DFT results

When Zr4Rh7Ge6 [Im-3m] is calculated with DFT-r2SCAN, the electron phonon coupling lambda is 0.34, the three lowest branches share of lambda is 6 %, the superconducting temperature is 0.00 K, the superconducting temperature anisotropic is 0.00 K, the Sommerfeld coefficient with phonon enhancement is 17 mJ/(K² mol of formula units) and the states of both spins at Fermi level is 0.32 per eV per atom.
When orthorhombic copper germanium telluride [Imm2, orthorhombic] is calculated with PBEsol + SOC, the electron phonon coupling lambda is 0.15, the three lowest branches share of lambda is 38 %, the superconducting temperature is 0.00 K, the superconducting temperature anisotropic is 0.00 K, the Sommerfeld coefficient with phonon enhancement is 2.4 mJ/(K² mol of formula units) and the states of both spins at Fermi level is 0.15 per eV per atom.
When LaRhSi2 [Cmcm] is calculated with DFT-r2SCAN, the electron phonon coupling lambda is 0.70, the three lowest branches share of lambda is 33 %, the superconducting temperature is 4.3 K, the superconducting temperature anisotropic is 4.6 K, the superconducting temperature by McMillan's formula is 4.8 K and the superconducting temperature by Allen and Dynes formula is 5.0 K. In experiments on LaRhSi2 (Cmcm), the superconducting temperature is 3.42 K (oC16 (CeNiSi2 type)).
When Au4Al [P213] is calculated with DFT-r2SCAN, the electron phonon coupling lambda is 0.64, the three lowest branches share of lambda is 14 %, the superconducting temperature is 1.4 K, the superconducting temperature anisotropic is 1.5 K, the superconducting temperature by McMillan's formula is 1.7 K and the superconducting temperature by Allen and Dynes formula is 1.7 K. Experimentally, it has a superconducting temperature of 0.7 K.
We ran DFT-PBEsol on tetragonal V2O(PO4) and found that its electron phonon coupling lambda (carriers by spin, minority) is 0.65 and its transport electron phonon coupling (carriers by spin, minority) is 0.90.
We ran DFT-PBEsol on tetragonal NiPt intermetallic [I41/amd, tetragonal] and found that its electron phonon coupling lambda (carriers by spin, minority) is 0.33 and its transport electron phonon coupling (carriers by spin, minority) is 0.36.
We ran PBEsol + SOC on hexagonal WRu3 intermetallic [P-6m2, hexagonal] and found that its electron phonon coupling lambda is 0.74, its three lowest branches share of lambda is 36 %, its superconducting temperature is 6.6 K, its superconducting temperature anisotropic is 6.8 K, its superconducting temperature by McMillan's formula is 6.9 K and its superconducting temperature by Allen and Dynes formula is 7.2 K.
We ran DFT-r2SCAN on orthorhombic Ba2CuAu intermetallic [Pmc21, orthorhombic] and found that its electron phonon coupling lambda is 0.35, its three lowest branches share of lambda is 22 %, its superconducting temperature is 0.00 K, its superconducting temperature anisotropic is 0.00 K, its Sommerfeld coefficient with phonon enhancement is 8.3 mJ/(K² mol of formula units) and its states of both spins at Fermi level is 0.65 per eV per atom.
We ran DFT-r2SCAN on tetragonal Sc2MgRh4Ga intermetallic [P4/mmm, tetragonal] and found that its electron phonon coupling lambda is 0.13, its three lowest branches share of lambda is 22 %, its superconducting temperature is 0.00 K, its superconducting temperature anisotropic is 0.00 K, its Sommerfeld coefficient with phonon enhancement is 6.7 mJ/(K² mol of formula units) and its states of both spins at Fermi level is 0.31 per eV per atom.
We ran PBEsol + SOC on L21 YPd2Sn and found that its electron phonon coupling lambda is 1.43, its three lowest branches share of lambda is 84 %, its superconducting temperature is 5.3 K, its superconducting temperature anisotropic is 5.4 K, its superconducting temperature by McMillan's formula is 5.0 K and its superconducting temperature by Allen and Dynes formula is 5.6 K. Measurements on it find an electron–phonon coupling constant of 0.7 (polycrystal, by McMillan's formula, inverted McMillan formula from Tc and the Debye temperature) and a superconducting temperature of 4.92 K (D0_3 (BiF3 type)).
When LuAgSn [P-62m] is calculated with PBEsol + SOC, the electron phonon coupling lambda is 0.12, the three lowest branches share of lambda is 21 %, the superconducting temperature is 0.00 K, the superconducting temperature anisotropic is 0.00 K, the Sommerfeld coefficient with phonon enhancement is 1.2 mJ/(K² mol of formula units) and the states of both spins at Fermi level is 0.15 per eV per atom.
When TbRuSi [Pnma] is calculated with DFT-r2SCAN, the electron phonon coupling lambda is 0.57, the three lowest branches share of lambda is 16 %, the superconducting temperature without 4f moments is 2.1 K, the superconducting temperature anisotropic without 4f moments is 2.4 K, the superconducting temperature by McMillan's formula without 4f moments is 2.5 K and the superconducting temperature by Allen and Dynes formula without 4f moments is 2.5 K.
We ran DFT-r2SCAN on tetragonal Y2RuPd intermetallic [P4/mmm, tetragonal] and found that its electron phonon coupling lambda is 0.14, its three lowest branches share of lambda is 27 %, its superconducting temperature is 0.00 K, its superconducting temperature anisotropic is 0.00 K, its Sommerfeld coefficient with phonon enhancement is 4.1 mJ/(K² mol of formula units) and its states of both spins at Fermi level is 0.38 per eV per atom.
When rhombohedral indium telluride In3Te4 [R-3m, rhombohedral] is calculated with PBEsol + SOC, the electron phonon coupling lambda is 0.42, the three lowest branches share of lambda is 24 %, the superconducting temperature is 0.18 K, the superconducting temperature anisotropic is 0.19 K, the superconducting temperature by McMillan's formula is 0.21 K and the superconducting temperature by Allen and Dynes formula is 0.21 K. Experiment gives it a superconducting temperature of 1.25 K.
When tetragonal titanium niobium silicide Ti2NbSi2 [P4/mbm, tetragonal] is calculated with DFT-r2SCAN, the electron phonon coupling lambda is 0.24, the three lowest branches share of lambda is 14 %, the superconducting temperature is 0.00 K, the superconducting temperature anisotropic is 0.00 K, the Sommerfeld coefficient with phonon enhancement is 6.7 mJ/(K² mol of formula units) and the states of both spins at Fermi level is 0.46 per eV per atom.
We ran DFT-r2SCAN on monoclinic zirconium nickel arsenide Zr2NiAs [P21/m, monoclinic] and found that its electron phonon coupling lambda is 0.35, its three lowest branches share of lambda is 18 %, its superconducting temperature is 0.11 K, its superconducting temperature anisotropic is 0.12 K, its superconducting temperature by McMillan's formula is 0.12 K and its superconducting temperature by Allen and Dynes formula is 0.12 K.
We ran DFT-r2SCAN on 1H-CaAlSi and found that its electron phonon coupling lambda is 0.85, its three lowest branches share of lambda is 81 %, its superconducting temperature is 5.1 K, its superconducting temperature anisotropic is 5.5 K, its superconducting temperature by McMillan's formula is 5.5 K and its superconducting temperature by Allen and Dynes formula is 5.8 K. When CaAlSi (P-6m2) is measured, the superconducting temperature is 6.5 K (by susceptibility, resistivity and heat capacity, on a single crystal).
We ran DFT-r2SCAN on Y6Mg23Ga [Fm-3m] and found that its electron phonon coupling lambda is 0.25, its three lowest branches share of lambda is 15 %, its superconducting temperature is 0.00 K, its superconducting temperature anisotropic is 0.00 K, its Sommerfeld coefficient with phonon enhancement is 40 mJ/(K² mol of formula units) and its states of both spins at Fermi level is 0.45 per eV per atom.
When tetragonal lanthanum ruthenium phosphide LaRu2P2 [I4/mmm, tetragonal] is calculated with DFT-r2SCAN, the electron phonon coupling lambda is 0.67, the three lowest branches share of lambda is 53 %, the superconducting temperature is 3.2 K, the superconducting temperature anisotropic is 4.0 K, the superconducting temperature by McMillan's formula is 3.7 K and the superconducting temperature by Allen and Dynes formula is 3.9 K. When LaRu2P2 (I4/mmm) is measured, the superconducting temperature is 4.4 K (single crystal, onset, electrical resistivity).
We ran DFT-r2SCAN on orthorhombic Sr2Pd2Al intermetallic [Fdd2, orthorhombic] and found that its electron phonon coupling lambda is 0.43, its three lowest branches share of lambda is 19 %, its superconducting temperature is 0.34 K, its superconducting temperature anisotropic is 0.35 K, its superconducting temperature by McMillan's formula is 0.40 K and its superconducting temperature by Allen and Dynes formula is 0.41 K.
We ran DFT-r2SCAN on orthorhombic CaNiIn2 intermetallic [Cmcm, orthorhombic] and found that its electron phonon coupling lambda is 0.28, its three lowest branches share of lambda is 26 %, its superconducting temperature is 0.00 K, its superconducting temperature anisotropic is 0.00 K, its Sommerfeld coefficient with phonon enhancement is 5.5 mJ/(K² mol of formula units) and its states of both spins at Fermi level is 0.46 per eV per atom.
We ran DFT-PBEsol on hexagonal Ni5Ir intermetallic [P-62m, hexagonal] and found that its electron phonon coupling lambda (carriers by spin, minority) is 0.59 and its transport electron phonon coupling (carriers by spin, minority) is 0.65.
When cubic copper rhodium selenide CuRh2Se4 [Fd-3m, cubic] is calculated with DFT-r2SCAN, the electron phonon coupling lambda is 0.83, the three lowest branches share of lambda is 34 %, the superconducting temperature is 5.5 K, the superconducting temperature anisotropic is 5.5 K, the superconducting temperature by McMillan's formula is 6.0 K and the superconducting temperature by Allen and Dynes formula is 6.3 K. In the lab, it shows an electron–phonon coupling constant of 0.64 (cubic spinel, ceramic, by McMillan's formula, specific heat and Tc) and a superconducting temperature of 3.48 K (spinel).
We ran DFT-PBEsol on monoclinic Cr3Se4 and found that its electron phonon coupling lambda (carriers by spin, minority) is 0.26 and its transport electron phonon coupling (carriers by spin, minority) is 0.28.